Computed values

In experiments on TiS2 (P-3m1), the bulk modulus is 45.9 GPa. Within r2SCAN+rVV10, TiS2 (space group R-3m) is found to have a band gap pressure coefficient of -79.1 meV/GPa, a calculated volume deformation potential of the band gap aV of 1.98 eV, a calculated direct-gap volume deformation potential aV of 0.53 eV and a modulus of hydrostatic compression of 25.0 GPa.
Within r2SCAN+rVV10, Sr2Ca2Bi2O (space group I4/mmm) is found to have a band gap pressure coefficient of -35.8 meV/GPa, a calculated volume deformation potential of the band gap aV of 1.69 eV, a calculated direct-gap volume deformation potential aV of 1.73 eV and a modulus of hydrostatic compression of 47.1 GPa.
Within r2SCAN+rVV10, Ba3Bi2S7 (space group C2/m) is found to have a band gap pressure coefficient of -31.0 meV/GPa, a calculated volume deformation potential of the band gap aV of 1.12 eV, a calculated direct-gap volume deformation potential aV of 1.74 eV and a modulus of hydrostatic compression of 36.0 GPa.
C14H10ClN3S2 (space group P2_1) was studied in r2SCAN+rVV10, where its band gap pressure coefficient equals -70.9 meV/GPa, its calculated volume deformation potential of the band gap aV equals 0.95 eV, its calculated direct-gap volume deformation potential aV equals 0.91 eV and its modulus of hydrostatic compression equals 13.4 GPa.
Mg2MnSc3S8 (space group C2/m) was studied in r²SCAN, where its band gap pressure coefficient equals -28.2 meV/GPa, its calculated volume deformation potential of the band gap aV equals 2.08 eV, its calculated direct-gap volume deformation potential aV equals 1.91 eV, its d ln M/d ln V equals 0.31 and its modulus of hydrostatic compression equals 73.7 GPa.
K2CuP2O7 (space group Pnma) was studied in r²SCAN, where its band gap pressure coefficient equals 11.4 meV/GPa, its calculated volume deformation potential of the band gap aV equals -0.35 eV, its calculated direct-gap volume deformation potential aV equals -0.38 eV, its d ln M/d ln V equals 0.00 and its modulus of hydrostatic compression equals 30.4 GPa.
Within r²SCAN, double perovskite barium dysprosium niobate (remark: 4f levels left out) is found to have a band gap pressure coefficient of 16.1 meV/GPa, a calculated volume deformation potential of the band gap aV of -2.44 eV, a calculated direct-gap volume deformation potential aV of -2.43 eV and a modulus of hydrostatic compression of 151 GPa.
Measurements on SrZrO3 (Pnma) find a bulk modulus of 157 GPa (powder, quoted from McKnight et al. and Knight and Bull). Within r²SCAN, strontium zirconate (space group Cmcm) is found to have a band gap pressure coefficient of 19.2 meV/GPa, a calculated volume deformation potential of the band gap aV of -3.06 eV, a calculated direct-gap volume deformation potential aV of -3.14 eV and a modulus of hydrostatic compression of 160 GPa.
Within r²SCAN, GaRhTaO6 (space group P4_2nm) is found to have a band gap pressure coefficient of -1.1 meV/GPa, a calculated volume deformation potential of the band gap aV of 0.26 eV, a calculated direct-gap volume deformation potential aV of 0.09 eV, a d ln M/d ln V of 0.14 and a modulus of hydrostatic compression of 241 GPa.
YScTe3 (space group P2_1/m) was studied in r2SCAN+rVV10, where its band gap pressure coefficient equals -95.1 meV/GPa, its calculated volume deformation potential of the band gap aV equals 3.32 eV, its calculated direct-gap volume deformation potential aV equals 3.79 eV and its modulus of hydrostatic compression equals 34.9 GPa.
In experiments on CaC2 (CaC2-I, tetragonal, I4/mmm), the bulk modulus is 62 GPa (powder, in situ high-pressure XRD). Within r²SCAN, calcium carbide (space group Immm) is found to have a band gap pressure coefficient of -49.3 meV/GPa, a calculated volume deformation potential of the band gap aV of 3.01 eV, a calculated direct-gap volume deformation potential aV of 3.19 eV and a modulus of hydrostatic compression of 61.1 GPa.
C9H14ClNO4S2 (space group P-1) was studied in r2SCAN+rVV10, where its band gap pressure coefficient equals -58.2 meV/GPa, its calculated volume deformation potential of the band gap aV equals 0.71 eV, its calculated direct-gap volume deformation potential aV equals 0.47 eV and its modulus of hydrostatic compression equals 12.2 GPa.
Within r2SCAN+rVV10, Rb2Cu2ZrTe4 (space group C222) is found to have a band gap pressure coefficient of -90.0 meV/GPa, a calculated volume deformation potential of the band gap aV of 2.44 eV, a calculated direct-gap volume deformation potential aV of 1.36 eV and a modulus of hydrostatic compression of 27.1 GPa.
Ge2Sb2Se5 (space group P-3m1) was studied in r2SCAN+rVV10, where its band gap pressure coefficient equals -147 meV/GPa, its calculated volume deformation potential of the band gap aV equals 5.71 eV, its calculated direct-gap volume deformation potential aV equals 5.71 eV and its modulus of hydrostatic compression equals 38.8 GPa.
C16H26Cu2N4O12 (space group P-1) was studied in r2SCAN+rVV10, where its band gap pressure coefficient equals -50.5 meV/GPa, its calculated volume deformation potential of the band gap aV equals 0.81 eV, its calculated direct-gap volume deformation potential aV equals 0.80 eV and its modulus of hydrostatic compression equals 16.1 GPa.
Sr3SbAs (space group Pmmn) was studied in r2SCAN+rVV10, where its band gap pressure coefficient equals -32.7 meV/GPa, its calculated volume deformation potential of the band gap aV equals 1.17 eV, its calculated direct-gap volume deformation potential aV equals 0.90 eV and its modulus of hydrostatic compression equals 35.6 GPa.
Within r²SCAN, Ba3CaIrO6 (space group R-3c) is found to have a band gap pressure coefficient of -7.9 meV/GPa, a calculated volume deformation potential of the band gap aV of 0.82 eV, a calculated direct-gap volume deformation potential aV of 0.62 eV, a d ln M/d ln V of 0.08 and a modulus of hydrostatic compression of 104 GPa.
Within r²SCAN, NaMg3(HAsO4)2(AsO4) (space group C2/c) is found to have a band gap pressure coefficient of 51.2 meV/GPa, a calculated volume deformation potential of the band gap aV of -5.03 eV, a calculated direct-gap volume deformation potential aV of -5.37 eV and a modulus of hydrostatic compression of 98.2 GPa.
Within r2SCAN+U, titanium trifluoride (space group Cmmm) is found to have a band gap pressure coefficient of -17.1 meV/GPa, a calculated volume deformation potential of the band gap aV of 1.81 eV, a calculated direct-gap volume deformation potential aV of 1.75 eV, a d ln M/d ln V of 0.17 and a modulus of hydrostatic compression of 106 GPa.
Within r²SCAN, AuIrS2 (space group R-3m) is found to have a band gap pressure coefficient of 7.2 meV/GPa, a calculated volume deformation potential of the band gap aV of -0.89 eV, a calculated direct-gap volume deformation potential aV of 0.06 eV and a modulus of hydrostatic compression of 123 GPa.
Al2GeO4 (space group Ama2) was studied in r²SCAN, where its band gap pressure coefficient equals 60.0 meV/GPa, its calculated volume deformation potential of the band gap aV equals -3.54 eV and its modulus of hydrostatic compression equals 59.1 GPa.
Within r²SCAN, Cs3Sb2(NO3)3F6 (space group C2/c) is found to have a band gap pressure coefficient of -175 meV/GPa, a calculated volume deformation potential of the band gap aV of 2.66 eV, a calculated direct-gap volume deformation potential aV of 2.77 eV and a modulus of hydrostatic compression of 15.2 GPa.
Within r2SCAN+U, V3O4F2 (space group Pc) is found to have a band gap pressure coefficient of -11.2 meV/GPa, a calculated volume deformation potential of the band gap aV of 2.00 eV, a calculated direct-gap volume deformation potential aV of 2.67 eV, a d ln M/d ln V of 0.19 and a modulus of hydrostatic compression of 178 GPa.
PdSb2O6 (space group P42/mnm) was studied in r²SCAN, where its band gap pressure coefficient equals 8.8 meV/GPa, its calculated volume deformation potential of the band gap aV equals -1.71 eV, its calculated direct-gap volume deformation potential aV equals -1.16 eV, its d ln M/d ln V equals -0.06 and its modulus of hydrostatic compression equals 194 GPa.